DFT results

Crystal, Space group, Case, Method, Remark, Highest phonon wavenumber at q = 0 (without LO–TO splitting) [cm-1], lab value
MnP-type NiSi, Pnma, -1% uniaxial strain along [100], r²SCAN, without LO-TO splitting, 413, "NiSi (Pnma): highest zone-centre phonon 398 cm⁻¹ (film, Raman scattering at room temperature)"
As₂B₃Sb, Imm2, (010) in-plane biaxial strain of -2.4%, r²SCAN, without LO-TO splitting, 719, -
BrClMg₂S₄Sb₂, Cm, -, r2SCAN+D4, without LO-TO splitting, 344, -
GaS, Pnnm, -, GGA-PBEsol, without LO-TO splitting, 389, "GaS (β, P63/mmc): highest zone-centre phonon 357.6 cm⁻¹ (298 K, A1g mode, Raman)"
Ir₆MoZr, P4/mmm, -, PET-MAD-S 1.6 (machine-learned potential), without LO-TO splitting, 225, -
NbRu₅Si₄, P4/mmm, -, GGA-PBEsol, without LO-TO splitting, 456, -
CsH₂I₄K, I422, -, r²SCAN, without LO-TO splitting, 756, -
CoGe₈Pt, C222, -, PET-OMat-S (machine-learned potential), without LO-TO splitting, 251, -
γ′-tetranickel nitride, -, "(001) biaxial strain, ε_∥ = +2.4%, ε_⊥ = 0", GGA-PBEsol, without LO-TO splitting, 584, -
AgAlCdTe₃, C222, -, r2SCANh, without LO-TO splitting, 323, -
AuPd₅Ta₄, Cmmm, -, PET-OMat-S (machine-learned potential), without LO-TO splitting, 192, -
Cs2VI3F, Immm, +3% uniaxial strain along [010], PET-OMat-S (machine-learned potential), without LO-TO splitting, 291, -